Calculated properties

| Crystal | Space group | Case | expt. | Method | Remark | Result |
|---|---|---|---|---|---|---|
| V3AlO9 | No. 15 | holes | - | HSE06+SOC | The holes are so heavy that they may hop rather than move in bands, which the calculation assumes | peak τ-scaled power factor σS²/τ at 300 K 9.8 ×10¹⁰ W/(m K² s); peak τ-scaled power factor σS²/τ at 600 K 11 ×10¹⁰ W/(m K² s); peak τ-scaled power factor σS²/τ at 900 K 11 ×10¹⁰ W/(m K² s) |
| ordered Sr0.5Ca0.5F2 | No. 123 | T = 600 K | - | r2SCAN | - | third-order anharmonic force in classically sampled thermal configurations as a percent of the harmonic force 28; percentage share of four-phonon interactions in the scattering of heat-conducting phonons 17; percentage contribution of tunneling to thermal conductivity 16 |
| GaCuTiSc | No. 216 | - | - | r2SCAN | - | largest spin magnetic moment in an atom-centered sphere 1.00 Bohr magnetons |
| Pt3SnS8 | No. 12 | under biaxial strain of -1.2% in the (100) plane | - | rev-vdW-DF2 | - | calculated Eg^dir 0.938 eV |
| MgO | - | F_O-Sc_Mg pair | - | r2SCAN | - | binding energy of the complex (F_O^+ + Sc_Mg^+ → (F_O-Sc_Mg)^2+, energy cost of separating the pair) -0.71 eV; binding energy of the complex (F_O^+ + Sc_Mg^0 → (F_O-Sc_Mg)^+, energy cost of separating the pair) 0.04 eV |
| ordered CaSe0.25S0.75 | No. 13 | - | - | r²SCAN+SOC | - | r2SCAN band gap with spin-orbit coupling 2.62 eV |
| Pt2LaB2C | No. 139 | - | - | r2SCAN | - | resistivity–mean free path product along the worst axis 14.0 ×10⁻¹⁶ Ω m² |
| W2VTi | No. 71 | - | - | r2SCAN | - | net magnetic moment μ 0.00 Bohr magnetons per atom |
| WV2S4Te2 | No. 156 | - | - | rev-vdW-DF2 | - | ρ 6.129 g cm⁻³; average nearest-neighbour interatomic distance 2.496 angstrom; a 3.281 angstrom; cell parameter along the c axis 19.45 angstrom; avg. NN distance at the V site (6 neighbors) 2.387 angstrom |
| HfTi2Si6 | Cmcm | - | - | r2SCAN | - | shear elastic modulus 108 GPa; Young's modulus of elasticity 256 GPa |
| InAlPt | No. 123 | (2,2) superlattice | - | HSE06 | - | E_f -0.80 eV/atom |
| cinnabar-type HgTe | - | [11-20], [0001] shear strain component = +3.6% | HgTe (zinc blende, F-43m): highest zone-centre phonon 116 cm⁻¹ (film, 1.5 K, resonant Raman scattering) | PBEsol | without LO-TO splitting | highest phonon wavenumber at q = 0 (without LO–TO splitting) 168 cm⁻¹ |